First-principles data

formula; space group; system; observed; functional; remark; result
body-centered cubic Na; -; -; linear thermal expansion coefficient 72 10⁻⁶/K (bcc, 298 K), Grüneisen parameter 1.25 (293 K, from expansion), heat capacity 28.24 J/(mol K) (bcc, 298 K), standard entropy 51.3 J/(mol K) (298.15 K, evaluated compilation); PET-OMAD-S (machine-learned potential); doubtful; "isotropically averaged linear thermal expansion coefficient (TEC) at 300 K 61.62 10⁻⁶/K; Grüneisen parameter at 300 K 1.316; heat capacity at constant pressure (300 K) 26.33 J/(mol K); entropy at 298.15 K 49.56 J/(mol K)"
NbTaMo2; Cmmm; -; -; DFT-PBEsol; -; "frequency of the lowest Γ-point optical mode (negative values denote imaginary frequencies) 92.54 cm⁻¹; isotropically averaged linear thermal expansion coefficient (TEC) at 300 K 5.681 10⁻⁶/K; Grüneisen parameter at 300 K 1.670; heat capacity at constant pressure (300 K) 96.12 J/(mol K); entropy at 298.15 K 123.36 J/(mol K)"
ordered Mg0.5Cd0.5Te; #160; -; -; PET-OMAD-S (machine-learned potential); -; "frequency of the lowest Γ-point optical mode (negative values denote imaginary frequencies) 28.20 cm⁻¹; isotropically averaged linear thermal expansion coefficient (TEC) at 300 K 8.383 10⁻⁶/K; Grüneisen parameter at 300 K 0.809; heat capacity at constant pressure (300 K) 48.18 J/(mol K); entropy at 298.15 K 86.66 J/(mol K)"
Fe3MnB; #63; -; -; a learned potential, harmonic, at constant volume, on a structure that the potential relaxed and DFT didn't; -; harmonic vibrational heat capacity at T = 298 K using a machine-learning force field (MLFF) 105.5 J/(mol K)
SnPdLu; #189; element: Sn; -; r²SCAN, harmonic, at constant volume; -; r2SCAN harmonic phonon heat capacity at 298 K 72.9 J/(mol K)
B2 CsCl; -; -; electronic permittivity 2.62 (square of refractive index), linear thermal expansion coefficient 46 10⁻⁶/K, Grüneisen parameter 1.97 (expansion), heat capacity 52.48 J/(mol K) (300 K), standard entropy 101.2 J/(mol K) (cubic, 298 K), refractive index 1.6418 (at 589 nm); DFT-PBEsol; -; "mean clamped-ion dielectric constant 2.974; isotropically averaged linear thermal expansion coefficient (TEC) at 300 K 49.39 10⁻⁶/K; Grüneisen parameter at 300 K 2.289; heat capacity at constant pressure (300 K) 54.16 J/(mol K); entropy at 298.15 K 101.98 J/(mol K); mean long-wavelength refractive index 1.724"
Li5Ga2; R-3m; -; -; r²SCAN, harmonic, at constant volume; -; r2SCAN harmonic phonon heat capacity at 298 K 152.6 J/(mol K)
B2 RhMg; -; -; -; PET-OMAD-S (machine-learned potential); -; "isotropically averaged linear thermal expansion coefficient (TEC) at 300 K 12.58 10⁻⁶/K; Grüneisen parameter at 300 K 1.780; heat capacity at constant pressure (300 K) 46.36 J/(mol K); entropy at 298.15 K 58.54 J/(mol K)"
GdF3; #176; -; "GdF3 (Pnma): heat capacity 88.4 J/(mol K) (298.15 K); GdF3 (orthorhombic, Pnma): standard entropy 114.77 J/(mol K) (298.15 K)"; harmonic phonons (r²SCAN, with PBEsol's Born charges); -; "r2SCAN ratio of the top to the bottom of the first phonon gap (1 if gapless) 1.1; DFT-r2SCAN zero point energy 48.3 meV atom⁻¹; entropy of lattice vibrations at 298 K at the r2SCAN level 95.6 J/(mol K); r2SCAN harmonic phonon heat capacity at 298 K 86.4 J/(mol K)"
ReLaCs2O6; #225; -; -; PBEsol, harmonic; -; "ratio of upper to lower edge frequency of the lowest phonon band gap (PBEsol, 1 if no gap) 1.17; phonon zero-point energy (ZPE) with the PBEsol functional 51.7 meV atom⁻¹; PBEsol vibrational entropy S_vib at 298 K 270 J/(mol K); harmonic Cv(298 K) from PBEsol 208 J/(mol K)"
O2-CoLiO2; -; -; CoLiO2 (R-3m): standard entropy 52.44 J/(mol K) (298.15 K, adiabatic calorimetry); r²SCAN+U, harmonic; -; "r2SCAN+U top-to-bottom frequency ratio of the first phonon gap (1 if gapless) 1; E_ZPE (r²SCAN+U) 81.1 meV atom⁻¹; vibrational entropy at 298 K (r2SCAN+U) 50.4 J/(mol K)"
Cu4ZrP3; #166; -; -; PET-MAD, by thermodynamic integration; -; "m.p. (universal ML force field) 1378 K; heat of fusion by a universal potential 124.8 kJ/mol; relative volume change upon melting from a universal machine-learning interatomic potential 1.5 %"
fcc Au; -; -; linear thermal expansion coefficient 14.2 10⁻⁶/K (298 K, CRC Handbook value), Grüneisen parameter 2.97, heat capacity 25.5 J/(mol K) (298 K), standard entropy 47.4 J/(mol K) (fcc, 298 K); PET-OMAD-S (machine-learned potential); -; "isotropically averaged linear thermal expansion coefficient (TEC) at 300 K 16.84 10⁻⁶/K; Grüneisen parameter at 300 K 3.379; heat capacity at constant pressure (300 K) 25.78 J/(mol K); entropy at 298.15 K 48.49 J/(mol K)"
Ga3Sr3Si2GeH3; #146; -; -; DFT-PBEsol; -; "isotropically averaged linear thermal expansion coefficient (TEC) at 300 K 13.76 10⁻⁶/K; Grüneisen parameter at 300 K 1.197; heat capacity at constant pressure (300 K) 230.6 J/(mol K); entropy at 298.15 K 316.8 J/(mol K)"
zinc-blende GaSb; F-43m; -; linear thermal expansion coefficient 6.02 10⁻⁶/K (zincblende, 300 K), Grüneisen parameter 0.75 (high-temperature value, thermal expansion), heat capacity 11.6 cal/(mol K) (298 K, calorimetry), standard entropy 18.18 cal/(mol K) (298.15 K); DFT-PBEsol; -; "isotropically averaged linear thermal expansion coefficient (TEC) at 300 K 6.448 10⁻⁶/K; Grüneisen parameter at 300 K 0.727; heat capacity at constant pressure (300 K) 47.80 J/(mol K); entropy at 298.15 K 77.32 J/(mol K)"
ordered Al0.75Ga0.25N; #115; -; -; DFT-PBEsol; -; "frequency of the lowest Γ-point optical mode (negative values denote imaginary frequencies) 181.6 cm⁻¹; isotropically averaged linear thermal expansion coefficient (TEC) at 300 K 3.280 10⁻⁶/K; Grüneisen parameter at 300 K 0.792; heat capacity at constant pressure (300 K) 31.88 J/(mol K); entropy at 298.15 K 23.66 J/(mol K)"